[r²SCAN] wollastonite (calcium metasilicate) (CaSiO3) (P1̄): S_vib(50 K) = 3.5 J/(mol K), S_vib(100 K) = 17.5 J/(mol K), S_vib(200 K) = 51.5 J/(mol K), S_vib(298 K) = 81.5 J/(mol K), S_vib(600 K) = 150.5 J/(mol K), S_vib(1000 K) = 209.0 J/(mol K); vs expt.: standard entropy 81.7 J/(mol K) (298.15 K, evaluated compilation)
[r2SCAN+U] AgCrF6 (P-1): S_vib(50 K) = 21.6 J/(mol K), S_vib(100 K) = 61.6 J/(mol K), S_vib(200 K) = 136.8 J/(mol K), S_vib(298 K) = 197.6 J/(mol K), S_vib(600 K) = 322.4 J/(mol K), S_vib(1000 K) = 420.8 J/(mol K)
[r²SCAN] Ti₂FePtSb₂ (I4̄2d): S_vib(50 K) = 13.8 J/(mol K), S_vib(100 K) = 52.8 J/(mol K), S_vib(200 K) = 127.2 J/(mol K), S_vib(298 K) = 180.0 J/(mol K), S_vib(600 K) = 280.2 J/(mol K), S_vib(1000 K) = 355.8 J/(mol K)
[r2SCAN+rVV10] Ba₂ZnSbP (P2₁/m): S_vib(50 K) = 38.5 J/(mol K), S_vib(100 K) = 93.5 J/(mol K), S_vib(200 K) = 167.0 J/(mol K), S_vib(298 K) = 214.0 J/(mol K), S_vib(600 K) = 299.5 J/(mol K), S_vib(1000 K) = 363.0 J/(mol K)
[r²SCAN] NbO-type tungsten mononitride (WN): S_vib(50 K) = 3.0 J/(mol K), S_vib(100 K) = 12.2 J/(mol K), S_vib(200 K) = 29.0 J/(mol K), S_vib(298 K) = 42.4 J/(mol K), S_vib(600 K) = 72.0 J/(mol K), S_vib(1000 K) = 96.0 J/(mol K)
[r2SCAN+U] ZnCoF₆ (R3̄): S_vib(50 K) = 11.2 J/(mol K), S_vib(100 K) = 43.2 J/(mol K), S_vib(200 K) = 113.6 J/(mol K), S_vib(298 K) = 172.0 J/(mol K), S_vib(600 K) = 296.0 J/(mol K), S_vib(1000 K) = 393.6 J/(mol K)
[r2SCAN+rVV10] BiAlBr₆ (P1̄): S_vib(50 K) = 84.0 J/(mol K), S_vib(100 K) = 174.4 J/(mol K), S_vib(200 K) = 290.4 J/(mol K), S_vib(298 K) = 364.0 J/(mol K), S_vib(600 K) = 500.0 J/(mol K), S_vib(1000 K) = 600.8 J/(mol K)
[r²SCAN] VCr₂C (Cmcm): S_vib(50 K) = 1.6 J/(mol K), S_vib(100 K) = 12.4 J/(mol K), S_vib(200 K) = 44.8 J/(mol K), S_vib(298 K) = 73.6 J/(mol K), S_vib(600 K) = 135.2 J/(mol K), S_vib(1000 K) = 184.4 J/(mol K)
[r²SCAN] LiInSiO₄ (Pnma): S_vib(50 K) = 4.9 J/(mol K), S_vib(100 K) = 24.5 J/(mol K), S_vib(200 K) = 72.8 J/(mol K), S_vib(298 K) = 116.2 J/(mol K), S_vib(600 K) = 214.9 J/(mol K), S_vib(1000 K) = 297.5 J/(mol K)
[r²SCAN] bodieite (Bi₂(SO₄)(TeO₃)₂): S_vib(50 K) = 51 J/(mol K), S_vib(100 K) = 132 J/(mol K), S_vib(200 K) = 266 J/(mol K), S_vib(298 K) = 368 J/(mol K), S_vib(600 K) = 586 J/(mol K), S_vib(1000 K) = 766 J/(mol K)
[r2SCAN+rVV10] SbAsSe₃ (Pnma): S_vib(50 K) = 36.5 J/(mol K), S_vib(100 K) = 89.5 J/(mol K), S_vib(200 K) = 164.0 J/(mol K), S_vib(298 K) = 211.5 J/(mol K), S_vib(600 K) = 297.0 J/(mol K), S_vib(1000 K) = 360.5 J/(mol K)
[r2SCAN+U] CaV(CO₃)₂ (R3̄): S_vib(50 K) = 8 J/(mol K), S_vib(100 K) = 37 J/(mol K), S_vib(200 K) = 104 J/(mol K), S_vib(298 K) = 159 J/(mol K), S_vib(600 K) = 286 J/(mol K), S_vib(1000 K) = 398 J/(mol K)
[r2SCAN+rVV10] Ag₂Al₂Te₃Se (C2): S_vib(50 K) = 66.4 J/(mol K), S_vib(100 K) = 144.0 J/(mol K), S_vib(200 K) = 252.8 J/(mol K), S_vib(298 K) = 325.6 J/(mol K), S_vib(600 K) = 460.8 J/(mol K), S_vib(1000 K) = 561.6 J/(mol K)
[r²SCAN] BaMnGe (P4/nmm): S_vib(50 K) = 17.1 J/(mol K), S_vib(100 K) = 48.6 J/(mol K), S_vib(200 K) = 93.3 J/(mol K), S_vib(298 K) = 121.5 J/(mol K), S_vib(600 K) = 173.1 J/(mol K), S_vib(1000 K) = 210.9 J/(mol K)
[r²SCAN] Sr₂RhRuO₆ (R3̄): S_vib(50 K) = 14 J/(mol K), S_vib(100 K) = 58 J/(mol K), S_vib(200 K) = 149 J/(mol K), S_vib(298 K) = 223 J/(mol K), S_vib(600 K) = 378 J/(mol K), S_vib(1000 K) = 501 J/(mol K)
[r²SCAN] SrTaO3 (Pnma): S_vib(50 K) = 10.0 J/(mol K), S_vib(100 K) = 35.0 J/(mol K), S_vib(200 K) = 82.0 J/(mol K), S_vib(298 K) = 119.0 J/(mol K), S_vib(600 K) = 196.5 J/(mol K), S_vib(1000 K) = 257.5 J/(mol K)
[r²SCAN] Li4Ca(BO3)2 (Pnnm): S_vib(50 K) = 6 J/(mol K), S_vib(100 K) = 34 J/(mol K), S_vib(200 K) = 110 J/(mol K), S_vib(298 K) = 185 J/(mol K), S_vib(600 K) = 358 J/(mol K), S_vib(1000 K) = 508 J/(mol K)
[r2SCAN+rVV10] BaAgScSe3 (Cmcm): S_vib(50 K) = 37.8 J/(mol K), S_vib(100 K) = 100.8 J/(mol K), S_vib(200 K) = 189.6 J/(mol K), S_vib(298 K) = 246.0 J/(mol K), S_vib(600 K) = 348.6 J/(mol K), S_vib(1000 K) = 424.8 J/(mol K)
[r²SCAN] YAgTe₂O₈ (I4̄): S_vib(50 K) = 26 J/(mol K), S_vib(100 K) = 84 J/(mol K), S_vib(200 K) = 192 J/(mol K), S_vib(298 K) = 277 J/(mol K), S_vib(600 K) = 458 J/(mol K), S_vib(1000 K) = 604 J/(mol K)
[r2SCAN+U+rVV10] Ra₂MnCl₆ (P2₁/c): S_vib(50 K) = 58.5 J/(mol K), S_vib(100 K) = 146.7 J/(mol K), S_vib(200 K) = 277.2 J/(mol K), S_vib(298 K) = 361.8 J/(mol K), S_vib(600 K) = 514.8 J/(mol K), S_vib(1000 K) = 629.1 J/(mol K)
[r2SCAN+U] Na₃Co(NO₂)₆ (R3̄): S_vib(50 K) = 40 J/(mol K), S_vib(100 K) = 134 J/(mol K), S_vib(200 K) = 308 J/(mol K), S_vib(298 K) = 442 J/(mol K), S_vib(600 K) = 733 J/(mol K), S_vib(1000 K) = 981 J/(mol K)
[r²SCAN] Al₂WO₆ (P3̄1m): S_vib(50 K) = 2.7 J/(mol K), S_vib(100 K) = 15.3 J/(mol K), S_vib(200 K) = 61.2 J/(mol K), S_vib(298 K) = 112.5 J/(mol K), S_vib(600 K) = 237.6 J/(mol K), S_vib(1000 K) = 344.7 J/(mol K)
[r2SCAN+U] cubic CaMn₇O₁₂: S_vib(50 K) = 16 J/(mol K), S_vib(100 K) = 76 J/(mol K), S_vib(200 K) = 232 J/(mol K), S_vib(298 K) = 372 J/(mol K), S_vib(600 K) = 676 J/(mol K), S_vib(1000 K) = 922 J/(mol K)
[r2SCAN+rVV10] KNaSe (Pnma): S_vib(50 K) = 15.0 J/(mol K), S_vib(100 K) = 45.6 J/(mol K), S_vib(200 K) = 90.0 J/(mol K), S_vib(298 K) = 118.5 J/(mol K), S_vib(600 K) = 169.8 J/(mol K), S_vib(1000 K) = 207.9 J/(mol K)
[r²SCAN] Zn₃Ti₂O₇ (Cmc2₁): S_vib(50 K) = 16 J/(mol K), S_vib(100 K) = 60 J/(mol K), S_vib(200 K) = 158 J/(mol K), S_vib(298 K) = 242 J/(mol K), S_vib(600 K) = 425 J/(mol K), S_vib(1000 K) = 571 J/(mol K)
[r2SCAN+rVV10] La₃AlO (Pm3̄m): S_vib(50 K) = 26.0 J/(mol K), S_vib(100 K) = 71.5 J/(mol K), S_vib(200 K) = 139.0 J/(mol K), S_vib(298 K) = 184.0 J/(mol K), S_vib(600 K) = 268.0 J/(mol K), S_vib(1000 K) = 331.0 J/(mol K)
[r²SCAN] ScRhSi₂ (Pnma): S_vib(50 K) = 3.6 J/(mol K), S_vib(100 K) = 21.2 J/(mol K), S_vib(200 K) = 62.4 J/(mol K), S_vib(298 K) = 95.2 J/(mol K), S_vib(600 K) = 160.0 J/(mol K), S_vib(1000 K) = 210.0 J/(mol K)
[r²SCAN] pyroxene-type BiGaO₃: S_vib(50 K) = 13.0 J/(mol K), S_vib(100 K) = 38.0 J/(mol K), S_vib(200 K) = 83.5 J/(mol K), S_vib(298 K) = 120.0 J/(mol K), S_vib(600 K) = 196.5 J/(mol K), S_vib(1000 K) = 257.5 J/(mol K)
[r2SCAN+U] Ba₃MnSb₂O₉ (C2/c): S_vib(50 K) = 39 J/(mol K), S_vib(100 K) = 120 J/(mol K), S_vib(200 K) = 267 J/(mol K), S_vib(298 K) = 380 J/(mol K), S_vib(600 K) = 612 J/(mol K), S_vib(1000 K) = 796 J/(mol K)
[r²SCAN] CaPtGeO₆ (P3̄1c): S_vib(50 K) = 9.9 J/(mol K), S_vib(100 K) = 37.8 J/(mol K), S_vib(200 K) = 104.4 J/(mol K), S_vib(298 K) = 163.8 J/(mol K), S_vib(600 K) = 297.0 J/(mol K), S_vib(1000 K) = 405.9 J/(mol K)
[r2SCAN+U] ZnCoTi(PO4)3 (R3c): S_vib(50 K) = 22 J/(mol K), S_vib(100 K) = 76 J/(mol K), S_vib(200 K) = 196 J/(mol K), S_vib(298 K) = 301 J/(mol K), S_vib(600 K) = 544 J/(mol K), S_vib(1000 K) = 752 J/(mol K)
[r²SCAN] beta-erbium disilicate (Er2Si2O7): S_vib(50 K) = 14 J/(mol K), S_vib(100 K) = 50 J/(mol K), S_vib(200 K) = 126 J/(mol K), S_vib(298 K) = 192 J/(mol K), S_vib(600 K) = 345 J/(mol K), S_vib(1000 K) = 474 J/(mol K)